First-principles data

Sc2Au3In (P-3m1); DFT (r2SCAN); D(E_F) with spin-orbit interaction 0.53 per eV per atom
MgCd2WO6 (P21/c); DFT (r2SCAN); m_e* (2° from [001]) 0.75 m₀; m_n* at 2° to the bc-plane normal 1.0 m₀; electron effective mass along b 1.4 m₀
Ti8C4N3 (C2/m); DFT (r2SCAN); shear modulus μ 181 GPa; Young's modulus E 438 GPa; Poisson ratio (ν) 0.21; theoretical density 5.01 g/cc; bulk modulus 250 GPa; universal anisotropy factor A_U 0.00
Cd2B2O5 (P-1); DFT (r2SCAN); E_above_hull 0.0 meV/atom; cohesive energy 5.25 eV atom⁻¹; theoretical density 5.14 g/cc
LaAcFeN3 (P21/m); DFT (r2SCAN); density of states effective mass for electrons 1.5 m₀; effective density of states in the conduction band at 300 K 4.6e+19 cm⁻³; splitting between the lowest CB and the next like-spin CB 0.00 eV; m_h* 2.1 m₀; valence band DOS mass 2.3 m₀; effective valence band density of states (300 K) 8.8e+19 cm⁻³
RhO2 contact to AlGaN2 (0001); r²SCAN with HSE06 band edges (remark: this method failed its lab check); Schottky barrier Φ_n 1.73 eV; Schottky barrier Φ_p 2.46 eV
NaB(OH)4 (P212121); DFT (r2SCAN); shear modulus μ 18.6 GPa; Young's modulus E 48.0 GPa; Poisson ratio (ν) 0.29; theoretical density 2.08 g/cc; bulk modulus 36.7 GPa; universal anisotropy factor A_U 0.48; vs observed: NaB(OH)4 (P-1): density = 1.91 g/cm³ (293 K)
TiZrSi2 (C2/m); PET-MAD-S 1.6 (machine-learned potential); wavenumber of the lowest-lying optical phonon at the Brillouin zone centre (negative if imaginary) -117.8 cm-1
NaInWF6 (P-31c); r²SCAN+U; W magnetic moment 0.96 Bohr magnetons; F magnetic moment 0.03 Bohr magnetons
MgAl2O4 spinel (Fd-3m); vdW-DF3-opt2; calculated energy gap 5.29 eV
Sc2ZrIn (P4/mmm); r²SCAN+D3(BJ)-ATM; electronic density of states near the Fermi level (within about 0.2 eV) 0.851 states/eV per atom; average electron speed at the Fermi level 3.248 10⁵ m/s
C14 TaCo2 (P63/mmc); DFT (r2SCAN); volume 12.8 Å³ per atom; vs observed: TaCo2 (Fd-3m): volume = 12.59 Å³/atom (diffraction)
beta-WCl6; r²SCAN+rVV10; electron effective mass in the ab plane 2.1 m₀; electron effective mass along c 0.72 m₀
baddeleyite-type HfO2, Sc-Si pair (ScHf–SiHf); hybrid DFT (HSE06); pair binding energy (energy released on pairing) for Fermi level in the middle of the gap 0.26 eV; pair binding energy (energy released on pairing) for neutral defects 0.77 eV
monoclinic NbSb2 (20-1) on a cubic TbHg (100) substrate; r²SCAN+rVV10; work of separation (WoS) 2.90 J/m²; shortest interatomic distance across the interface 2.94 Å; Φ(film) − Φ(substrate) 1.43 eV
La2Ni4ZnAs3 (P-4m2); DFT (r2SCAN); absolute value of eQV_zz/h at the zinc nucleus 2.60 MHz; highest-frequency Zn NQR line 0.780 MHz
VRh4Pt4 (I4/mmm), (110) surface, 17.3 Å film; DFT (r2SCAN); surface energy σ 2.08 J/m²
La2RhIrGe2 (Pmc21); DFT (r2SCAN); D(E_F) with spin-orbit interaction 0.52 per eV per atom
brookite TiO2 (Pbca), +1.6% uniaxial strain along [001]; r²SCAN+D3(BJ)-ATM; wavenumber of the lowest-lying optical phonon at the Brillouin zone centre (negative if imaginary) 121.6 cm-1; average ε_∞ 6.336; directionally averaged long-wavelength refractive index 2.517; vs observed: unstrained TiO2 (brookite, Pbca): refractive index = 2.7; unstrained TiO2 (rutile, P42/mnm): electronic permittivity = 7
wolframite-type ZnWO4; DFT (r2SCAN); calculated energy gap 3.29 eV
marcasite-type FeSe2 (Pnnm); r²SCAN shifted to the HSE06 gap; index of refraction for a-polarized light (589 nm) 5.29; index of refraction for b-polarized light (589 nm) 4.76; refractive index along the c axis at 589 nm 4.39
L-Mg2NF (101)/orthorhombic RuAs2 (001) junction; r²SCAN+rVV10 with HSE06 band edges; barrier height for holes going from the film to the substrate -1.45 eV; barrier height for electrons going from the substrate to the film 1.22 eV
AgCuNiSn(10-10) surface (R-3m), 6.3 Å film; hybrid DFT (HSE06); WF 4.52 eV
Mn4FeRu3Ni4Sn4 (P-43m); hybrid DFT (HSE06); calculated energy gap 0.00 eV